First-principles data

## ordered Zr0.5Ti1.5Fe (P4/mmm, #123)
r2SCAN+SOC results
MAE per unit volume: -0.29 MJ/m³
anisotropy energy E_ani: -0.083 meV per magnetic atom

## Ru3Al2B2 (Cmmm, #65)
r²SCAN results
spectral reflectance R(λ) at 450 nm: 41 %
spectral reflectance R(λ) at 550 nm: 45 %
spectral reflectance R(λ) at 633 nm: 47 %
spectral reflectance R(λ) at 650 nm: 47 %

## Sc3Zr4Ti (Pmm2, #25)
r²SCAN results
elastic constant C11: 142 GPa
elastic constant C12: 45.2 GPa
elastic constant C13: 50.3 GPa
elastic constant C22: 125 GPa
elastic constant C23: 56.7 GPa
elastic constant C33: 133 GPa

## CsBeP (P4/nmm, #129)
r2SCAN+rVV10 results
asymmetry parameter η of the P EFG tensor: 0.00

## Ba2SrNp3N8 (R3m)
r²SCAN results
unsigned on-site spin magnetic moment (Np, w/ SOC): 1.00 μB
net spin magnetisation including spin-orbit coupling: 0.92 μB per formula unit

## a-LaYO3 deposited on 4H-SiC
r2SCAN with hybrid band edges results
remark: a learned potential made the glass
valence-edge offset (hole barrier): 2.29 eV

## TiO2(100) [P42/mnm] with a tetragonal Nb5Te4(110) overlayer
r2SCAN+rVV10 results
closest atomic contact across the interface: 2.18 Å
interfacial dipole: -1.41 eV

## Lu(OH)2Cl (Pnma)
r2SCAN+rVV10 results
elastic shear modulus: 38.4 GPa
modulus of elasticity in tension: 96.4 GPa
Poisson's ratio (μ): 0.25
ρ_calc: 6.03 g/cm^3
incompressibility K: 62.1 GPa
A_U: 0.62

## Mn2Cr3GaS8 (R-3m)
DFT-LDA results
remark: not the ground state; doubtful: it includes the strain energy of another functional's geometry
formation energy per atom: -0.3 eV atom⁻¹

## CaYBi (I4/mmm, #139)
r2SCAN+rVV10 results
free-carrier plasma frequency: 2.67 eV
rms Fermi velocity ⟨v_F²⟩^(1/2): 4.57 ×10⁵ m/s
ρ_0λ product: 33.1 ×10⁻¹⁶ Ω m²
minimum unscreened plasma frequency: 1.05 eV
ω_p,max: 3.19 eV
ρλ product along the best axis: 23.8 ×10⁻¹⁶ Ω m²

## ordered ZnSn0.5Ge0.5N2 (Pmn21, #31)
r²SCAN results
per-atom electron population of the occupied Ge(4s) states: 0.9
germanium 4s band centre (filled states only, valence band top at zero): -10.85 eV
per-atom electron population of the occupied Ge(4p) states: 1.2
germanium 4p band centre (filled states only, valence band top at zero): -4.52 eV
per-atom electron population of the occupied N(2p) states: 4.5
nitrogen 2p band centre (filled states only, valence band top at zero): -3.22 eV

## Bi2Sb4Te3 (P-3m1, #164)
r2SCAN+rVV10 results
net magnetic moment μ: 0.0 μ_B/atom

## Zn2BeO3 (Imm2, #44), substitutional vanadium impurity at the zinc site
r2SCAN with HSE06 band edges results
remark: further charges may be stable
unpaired-spin count for q = +3: 0.00
unpaired-spin count for q = +2: 1
unpaired-spin count for q = +1: 2

## δ-WN (P-6m2, #187)
GGA-PBEsol results
a: 2.845 Å
lattice constant c: 2.882 Å
ρ_calc: 16.27 g/cm^3
avg. NN distance r_NN: 2.185 Å
shortest interatomic distance involving W: 2.185 Å
measured: a = 2.893, c = 2.826 Å (hexagonal, WC type (Bh), possibly oxygen-containing), density 15.94 g/cm³ (hexagonal)

## HfMoN2 (Pnma, #62)
r²SCAN results
elastic shear modulus: 174 GPa
modulus of elasticity in tension: 439 GPa

## SbF5(100) (C2/c, #15), F termination above F and SbF
r2SCAN+rVV10 results
surface formation energy: 0.1 J/m^2

## BeO (P63/m, #176)
sX-LDA results
computed minimum direct band gap: 7.978 eV
measured: BeO (P63mc): band gap 10.6 eV

## MgPdGa (P-6m2, #187), neutral Ga(Pd), cell size N_atoms = 36
rev-vdW-DF2 results
electronic DOS in a window of about ±0.4 eV centered on the Fermi energy: 0.317 states/eV per atom

## Ta2Co3Al (P63/mmc), (10-12) surface
r²SCAN results
work function: 4.1 eV

## BaZnGa2In (I-4m2, #119)
BLYP results
electronic DOS in a window of about ±0.2 eV centered on the Fermi energy: 0.338 states/eV per atom

## Ag2Mn3S6 (C2/m, #12)
r²SCAN results
elastic constant C11: 81.5 GPa
elastic constant C12: 36.9 GPa
elastic constant C13: 32.8 GPa
elastic constant C22: 121 GPa
elastic constant C23: 38.7 GPa
elastic constant C33: 82.9 GPa

## ThOHCl (R-3m)
HSE06+D3(BJ) results
lowest q = 0 optical phonon frequency ν_opt (minus sign if imaginary): 69.49 1/cm

## YScN2(110) (P4/mmm, #123), YScN2 termination above YScN2, from the bulk band edges
HSE results
surface electron affinity: 2.7 eV

## NiIr2(013) (Immm, #71), spin-restricted
r²SCAN results
surface formation energy: 2.5 J/m^2

## NaMgSb (P4/nmm, #129)
HSE results
atomic volume: 27 Å³/atom
measured: volume 27.57 Å³/atom (diffraction)

## NiAs-type AlP (P63/mmc), at 8 GPa
GGA-PBEsol results
lowest q = 0 optical phonon frequency ν_opt (minus sign if imaginary): 225.4 1/cm

## Sn2CdGeSeSTe2 (Pm, #6), superlattice, 2/2 stacking
rev-vdW-DF2 results
electronic DOS in a window of about ±0.4 eV centered on the Fermi energy: 0.167 states/eV per atom

## BaSr5Te6 (C2/m, #12)
r2SCAN+SOC results
S_undoped(900 K) with DOS scattering: -275 uV/K

## InCdBr3(010) (Pnma, #62), film thickness 8.1 Å
N12 results
surface electron affinity: 2.8 eV

## Y4CuZn2Al (R-3m, #166)
r²SCAN results
free-carrier plasma frequency: 3.55 eV
rms Fermi velocity ⟨v_F²⟩^(1/2): 3.92 ×10⁵ m/s
ρ_0λ product: 16.2 ×10⁻¹⁶ Ω m²
minimum unscreened plasma frequency: 3.54 eV
ω_p,max: 3.55 eV
ρλ product along the best axis: 15.9 ×10⁻¹⁶ Ω m²

## YScCu2Ga2 (P-3m1, #164)
r²SCAN results
atomic volume: 18 Å³/atom

## Mn3ZnN antiperovskite
r2SCAN+SOC results
MAE per unit volume: -1.07 MJ/m³
anisotropy energy E_ani: -0.14 meV per magnetic atom